First-principles data

* bismite (Bi2O3), (001) biaxial strain, ε = +1.6%: BLYP theoretical bandgap energy 2.48 eV; vs experiment: unstrained Bi2O3 (P21/c): band gap 2.8 eV (approximate)
* Hf(SO4)2 (Pnma): r2SCAN+rVV10 shear modulus μ 45 GPa, Young's modulus (Y) 117 GPa
* Na2TlTiBr6 (P1): r2SCAN+U+rVV10 6s orbital population per Tl atom (occupied states) 1.9, Tl 6s-band center vs. VBM (occupied states) -4.00 eV, 6p orbital population per Tl atom (occupied states) 0.8, 3d orbital population per Ti atom (occupied states) 2.4, Ti 3d-band center vs. VBM (occupied states) -2.14 eV, 4p orbital population per Br atom (occupied states) 5.5
* Mg2Ag3 (I4/mmm): r2SCAN meta-GGA Ag 4d partial density of states at the Fermi level per eV per Ag atom 0.028
* C9H7N5 (P-1), at 1.5 GPa: r2SCAN+D3(BJ)-ATM cell volume per atom 9.2 A^3/atom; vs experiment: C9H7N5 (P-1) at ambient pressure: volume 10.68 Å³/atom (293 K, diffraction)
* tetradymite Bi2Te2S, shear strain of +2.4% between the [11-20] and [0001] directions: rVV10 wavenumber of the lowest-lying optical phonon at the Brillouin zone centre (negative if imaginary) 34.06 cm⁻¹
* ScRuRhGe (F-43m): r2SCAN meta-GGA cell volume per atom 14.6 A^3/atom
* Co2Sb3Te (Pm), 121Sb Mössbauer spectroscopy: r2SCAN meta-GGA site-averaged isomer shift δIS (rel. to InSb) -0.40 mm/s
* Nd2(CN2)3 (R-3c): r2SCAN meta-GGA (remark: 4f moments left out) net magnetization 0.00 μB/atom
* CoRh2Ir (I-4m2): r2SCAN meta-GGA nearest-neighbour bond length d(Co–Ir) 2.65 angstrom, nearest-neighbour bond length d(Co–Rh) 2.65 angstrom, nearest-neighbour Rh–Rh distance 2.65 angstrom
* La3NS3(101) (Pnma), top layer S (out of LaS2), then LaS (out of LaS2) and La, from the bulk band edges: HSE06 hybrid DFT E_vac − E_CBM 3.38 eV
* Sr2AuP (R3m): r2SCAN+rVV10 E above hull 128 meV per atom, energy of cohesion 3.78 eV per atom, ρ_calc 5.37 g/cm3, energy of formation including the spin-orbit interaction -0.939 eV per atom
* CaRuIrGe2 (I-4m2): r2SCAN meta-GGA C11 229 GPa, C12 84.1 GPa, C13 78.4 GPa, C33 175 GPa, C44 55.4 GPa, C66 94.7 GPa
* pyrochlore La2Ti2O7: r2SCAN meta-GGA ρ_calc 5.69 g/cm3, formation energy with respect to competing phases 62 meV per atom, energy of cohesion 6.95 eV per atom; vs experiment: La2Ti2O7 (P21): density 5.6 g/cm³
* Ge6Se5Te (C2/m): r2SCAN meta-GGA cell volume per atom 23.4 A^3/atom
* GaTiV2O6 (R3): r2SCAN+U shifted to the HSE06 gap zero-frequency electronic refractive index 2.69, optical dielectric constant 7.23, n(589 nm) 2.85, optical birefringence (λ → ∞) 0.275, 589 nm birefringence 0.215, absorption threshold for vertical transitions at α = 1 μm⁻¹ 1.31 eV